{"formula": "HfZrO4", "sg": "Pc", "case": "Mg on Hf's site next to Y on Zr's site, an ordered alloy", "xc": "DFT-HSE06", "remark": "the host may rearrange around Mg_Hf–Y_Zr(0); the host may rearrange around Mg_Hf(0)", "association energy (neutral defects, positive = bound) [eV]": 0.94}
{"formula": "AgCeGe", "sg": "P63mc", "xc": "DFT-r2SCAN", "volume per atom [A^3/atom]": 23.2, "measured": "volume = 22.98 Å³/atom (diffraction)"}
{"formula": "CdMgTe2", "sg": "P-3m1", "case": "superlattice with 3/3 periodicity", "xc": "DFT-r2SCAN", "volume per atom [A^3/atom]": 27.4}
{"formula": "Zr5InPb3", "sg": "P63/mcm", "xc": "DFT-r2SCAN", "vibrational contribution to the free energy at 50 K [meV atom⁻¹]": 23, "vibrational contribution to the free energy at 100 K [meV atom⁻¹]": 18, "vibrational contribution to the free energy at 200 K [meV atom⁻¹]": -6, "vibrational contribution to the free energy at 298 K [meV atom⁻¹]": -42, "vibrational contribution to the free energy at 600 K [meV atom⁻¹]": -195, "vibrational contribution to the free energy at 1000 K [meV atom⁻¹]": -458}
{"formula": "HgCd5S3Te3", "sg": "Cm", "case": "+0.8% equibiaxial strain in (001)", "xc": "Stillinger-Weber (force field)", "volume per atom [A^3/atom]": 29.4}
{"formula": "Rb2Ti6O13 (rubidium hexatitanate)", "sg": "C2/m", "case": "neutral V_Ti defect (site 1 of 3), 42-atom cell, chemical potentials of the pure elements", "xc": "GAM", "remark": "doubtful: it includes the strain energy of another functional's geometry", "formation energy E_f [eV]": 10.83}
{"formula": "AuNiCs2O4", "sg": "Fdd2", "xc": "r2SCAN+U+rVV10", "hole effective mass along a [m_e]": 1.2, "effective mass of holes in the b direction [m_e]": 2.8, "c-axis hole effective mass [m_e]": 17}
{"formula": "Hf4BN3", "sg": "Pm-3m", "xc": "r2SCAN, from the Fermi surface", "average Drude plasma frequency [eV]": 5.72}